First-principles data

| Crystal | Symmetry | Case | observed | Theory | Remark | Result |
|---|---|---|---|---|---|---|
| Mn₂AuN | P6₃/mmc | - | - | r²SCAN | - | minimum manganese–nitrogen bond distance d_min 2.07 Å; minimum manganese–gold bond distance d_min 2.80 Å |
| CaBiRuO₆ | P3̄1c | (0001) face, a half-occupied layer of Ca termination above 3 O, from the bulk band edges | - | r²SCAN | - | E_vac − E_CBM 6.41 eV |
| MnRu | Pnma | - | - | r2SCAN + spin-orbit coupling | - | orbital magnetic moment of ruthenium with spins along the a axis -0.001 Bohr magnetons |
| ScMn₃Ni₈ | P3m1 | - | - | r²SCAN | - | magnetization 1.25 T; DOS spin polarization at EF -62 % |
| La₂Ni₉In | Cmmm | - | - | r²SCAN | - | magnon band width 202 meV |
| Ho on BeTe(110) | - | - | - | r²SCAN | - | interface energy per unit area -2.17 J/m2 |
| TaNbCo | Fmmm | point defect Ir(Co), 1 in 12 | - | r²SCAN | - | a-axis length 5.002 Å; unit cell dimension b 8.524 Å; c lattice constant 8.742 Å; average nearest-neighbor distance at the 10-coordinate dopant site 2.649 Å; atomic volume change ΔΩ/Ω0 1.169 % |
| Ba₂PbAsBi | Cmc2₁ | - | - | EV93 | doubtful: the gap is so narrow that the bands may be inverted | directional harmonic mean hole mass ⟨1/mh*⟩⁻¹ 0.399 m_e |
| Cd2V2O7 | C2/m | - | Cd2V2O7 (P-1): volume 12.79 Å³/atom (296 K, diffraction) | r²SCAN | - | atomic volume 14.2 A^3/atom |
| DySi₃O | P3̄m1 | temperature: 300 | - | Boltzmann equation in r2SCAN+rVV10 | - | r2SCAN BTE lattice thermal conductivity at 300 K, averaged over x, y and z 18.06 W/m-K; smallest principal value of the lattice thermal conductivity tensor at 300 K from r²SCAN with van der Waals interactions 4.94 W/m-K; κ_lat anisotropy (most conductive over least conductive direction) at T = 300 K in r2SCAN with a dispersion correction 5; average frequency-normalised phonon broadening at 300 K from r2SCAN including dispersion interactions 0.7 %; ratio of coherence conductivity κc to total lattice thermal conductivity κL at 300 K (BTE with the r2SCAN functional) 1.52 % |
| LiAgTeCl₆ | P3̄1c | - | - | r2SCAN + spin-orbit coupling | - | valence-band spin splitting 0.00 meV; spin-splitting parameter α of the valence band 0.00 eV Å; spin splitting of the conduction band 0.00 meV; spin-splitting coefficient αCB 0.00 eV Å |
| Ca₂AcUO₆ | R3 | - | - | r2SCAN+U | - | enthalpy of formation -3.53 eV atom⁻¹ |